{"compound": "4H SiC(11-20) covered by I41/amd ScPO4(110)", "method": "r2SCAN+rVV10", "work of separation [J m⁻²]": 1.20, "minimum interfacial distance [Å]": 1.80, "interface dipole Δ [eV]": -1.05}
{"compound": "C13H15IO4", "space_group": "P1", "method": "r2SCAN+rVV10", "mean Bader effective charge QB of C [e]": 0.23, "mean Bader effective charge QB of H [e]": 0.10, "mean Bader effective charge QB of O [e]": -1.12, "mean Bader effective charge QB of I [e]": 0.04}
{"compound": "BaAuSn", "space_group": "P-6m2", "method": "DFT (PBEsol)", "remark": "without LO-TO splitting", "ω_max(Γ) [cm⁻¹]": 136}
{"compound": "calcium cerium selenide (CaCe3Se4)", "space_group": "Cmmm", "method": "DFT (PBEsol)", "ΔHf [eV atom⁻¹]": -1.82}
{"compound": "V3Te", "space_group": "Pm-3n", "method": "r2SCAN meta-GGA", "a [Å]": 4.887, "density [g/cm3]": 7.979, "mean nearest-neighbor separation [Å]": 2.516, "average bond length from Te to its 12 closest atoms [Å]": 2.732}
{"compound": "Hg2Mg2SSeTe2", "space_group": "Amm2", "method": "PET-OMat-S (machine-learned potential)", "lowest optical-branch frequency at the BZ center (negative for an imaginary mode) [cm⁻¹]": 21.33}
{"compound": "CuAu-I-type MnPt", "method": "r2SCAN meta-GGA", "DOS at the Fermi level (SOC included) [per eV per atom]": 0.09, "cohesive energy per atom with spin-orbit coupling (SOC) [eV atom⁻¹]": 4.93}
{"compound": "Ag2BeSiO4", "space_group": "Pc", "method": "HSE06 hybrid DFT", "remark": "or more", "minimum vertical separation between the two lowest conduction bands near the CBM (HSE06) [eV]": 3}
{"compound": "Hf-Mn-Co-Pt compound HfMnCoPt", "space_group": "Pmmm", "method": "DFT-LDA", "ΔHf [eV atom⁻¹]": -0.44}
{"compound": "stannite Cu2HgSiTe4", "space_group": "I-42m", "method": "r2SCAN+rVV10", "calculated smallest direct band-gap energy Eg,dir [eV]": 0.34, "calculated E_gap with SO coupling [eV]": 0.14}
{"compound": "strontium vanadium oxide (SrVO3)", "space_group": "Cmcm", "method": "r2SCAN+U", "volume per atom [Å3/atom]": 18.3, "experimental value": "SrVO3 (Pm-3m): volume = 11.33 Å³/atom (diffraction)"}
{"compound": "P-6m2 WC(10-10) covered by Fd-3m NdMg2(100)", "method": "r2SCAN+rVV10", "work of separation [J m⁻²]": 3.25, "minimum interfacial distance [Å]": 2.27, "contact potential difference Φ(film) − Φ(substrate) [eV]": -2.38}
{"compound": "manganese palladium copper antimonide (Mn2PdCuSb2)", "space_group": "R3m", "method": "r2SCAN meta-GGA", "elastic modulus c11 [GPa]": 145, "elastic modulus c12 [GPa]": 70.5, "elastic modulus c13 [GPa]": 63.9, "elastic modulus c33 [GPa]": 157, "elastic modulus c44 [GPa]": 32.4, "elastic modulus c14 [GPa]": -10.9}
{"compound": "Cs2Hg3Ge2S8", "space_group": "P-1", "system": "at 300 K", "method": "r2SCAN+rVV10", "frequency ω at which the normalized cumulative κL reaches 50% [cm⁻¹]": 19, "frequency ω at which the normalized cumulative κL reaches 90% [cm⁻¹]": 64}
{"compound": "La-Y-In compound La4YIn5", "space_group": "P4/mmm", "method": "r2SCAN meta-GGA", "unscreened Drude plasma energy [eV]": 2.93, "minimum unscreened plasma energy over polarizations [eV]": 2.29, "energy of the lowest plasmon mode [eV]": 10.27, "plasmonic FOM (−Re ε/Im ε) at 633 nm": 0.22, "percentage of solar radiation absorbed by an opaque slab [%]": 39, "daylight transmittance of a 10 nm film [%]": 21}
{"compound": "La3Ni8Ga", "space_group": "R3m", "method": "r2SCAN meta-GGA", "imaginary part of the dielectric constant due to interband transitions at 0.5 eV": 59, "imaginary part of the dielectric constant due to interband transitions at 0.75 eV": 38, "imaginary part of the dielectric constant due to interband transitions at 1 eV": 43, "imaginary part of the dielectric constant due to interband transitions at 1.25 eV": 39, "imaginary part of the dielectric constant due to interband transitions at 1.5 eV": 29, "imaginary part of the dielectric constant due to interband transitions at 2 eV": 26}
{"compound": "Na4PuO4(OH)3·2H2O", "space_group": "P-1", "method": "r2SCAN+U", "net magnetization [μB per atom]": 0.05}
{"compound": "manganese vanadium oxide (Mn4VO5)", "space_group": "I4/m", "system": "start: HSE06", "method": "spin-polarised G₀W₀@HSE06 (with PBEsol+U's spin-orbit coupling added)", "fundamental gap from one-shot GW on top of HSE06 including spin–orbit effects [eV]": 2.15, "conduction band edge spin splitting (HSE06+G0W0 with SOC) [eV]": 0.00, "offset of the lowest unoccupied d level above the conduction band edge from HSE06-based G₀W₀ including spin-orbit coupling [eV]": 1.86}
{"compound": "SrZr4Se8", "space_group": "R-3m", "method": "r2SCAN+rVV10", "Vzz(Sr) [×10²¹ V/m²]": -2.68, "EFG asymmetry (Sr)": 0.00, "magnitude of the Sr quadrupole coupling constant [MHz]": 19.8, "Sr NQR frequency ν_NQR (highest line) [MHz]": 3.30}
{"compound": "zinc tungsten oxide (Zn2WO4)", "space_group": "C2/c", "method": "r2SCAN+U", "K/μ": 2.04, "P-wave velocity VP [km s⁻¹]": 4.77, "S-wave velocity VS [km s⁻¹]": 2.60, "Debye sound velocity vD [km s⁻¹]": 2.90, "Debye temperature (ΘD) [K]": 363, "minimum lattice thermal conductivity κ_min [W/mK]": 0.98}
{"compound": "Ni-Ir compound NiIr5", "space_group": "Cmmm", "system": "193Ir Mössbauer spectroscopy", "method": "r2SCAN meta-GGA", "mean IS (vs. metallic Ir) [mm/s]": 0.23}
{"compound": "rubidium cadmium zinc fluoride (Rb3Cd2ZnF9)", "space_group": "P-3m1", "method": "r2SCAN meta-GGA", "volume per atom [Å3/atom]": 16.0}
{"compound": "AsBe2P3Si2", "space_group": "C2", "system": "Al atom occupying a Be lattice site", "method": "HSE06 hybrid DFT", "(0/+) CTL above the VBM [eV]": 1.63, "(0/+) CTL below the CBM [eV]": 0.05}
{"compound": "Sr-Rh-Pd-In compound Sr2RhPd3In4", "space_group": "P-4m2", "method": "r2SCAN meta-GGA", "electron occupation of the 5p subshell per indium atom": 2.2, "centre of gravity of the occupied In 5p states with respect to the Fermi energy [eV]": -2.55}
{"compound": "cesium magnesium chloride (Cs2MgCl4)", "space_group": "I4/mmm", "method": "a hybrid's calculation of manganese's light (HSE06 ΔSCF on r2SCAN+U's structure, scaled to measurement)", "photon energy of Mn(II) emission [eV]": 2.1}
{"compound": "CaBiO(CO3)F", "space_group": "Pcca", "method": "r2SCAN meta-GGA", "splitting of the top two valence bands [eV]": 0.00}
{"compound": "mercury protactinium chloride (Hg3PaCl6)", "space_group": "C2/m", "method": "r2SCAN+rVV10", "centre of gravity of the occupied Cl 3p states with respect to the Fermi energy [eV]": -3.60}
{"compound": "CuPN2", "space_group": "I-42d", "system": "(102) surface", "method": "r2SCAN+rVV10", "remark": "a learned potential puts a cut that couldn't be used 0.13 J/m² lower", "CBM depth below vacuum (semi-local functional) [eV]": 3.52, "surface ionization potential (semilocal DFT) [eV]": 5.60}
{"compound": "Ag2Ge3Te4", "space_group": "C2/m", "method": "r2SCAN+rVV10", "electron occupation of the 4d subshell per silver atom": 9.9, "occupied Ag 4d band center relative to the valence band maximum [eV]": -4.57, "electron occupation of the 4s subshell per germanium atom": 1.9, "occupied Ge 4s band center relative to the valence band maximum [eV]": -7.37, "electron occupation of the 4p subshell per germanium atom": 2.1, "electron occupation of the 5s subshell per tellurium atom": 1.8}
{"compound": "MgPb3SnSe5", "space_group": "R3m", "system": "on the lattice of MgPb3SnS5", "method": "DFT (PBEsol)", "lowest optical-branch frequency at the BZ center (negative for an imaginary mode) [cm⁻¹]": 43.83}
{"compound": "SSeSn", "space_group": "P21/c", "method": "r2SCAN+rVV10", "calculated band gap [eV]": 1.83, "experimental value": "SSeSn (alloy, P-3m1): band gap = 1.59 eV (nanostructure, diffuse reflectance)"}
{"compound": "β-N4Si3", "system": "complex formed by a P atom occupying a Si lattice site and a Ge atom occupying a Si lattice site", "method": "HSE06 hybrid DFT", "(−/+) CTL above the VBM [eV]": 3.96, "(−/+) CTL below the CBM [eV]": 1.81}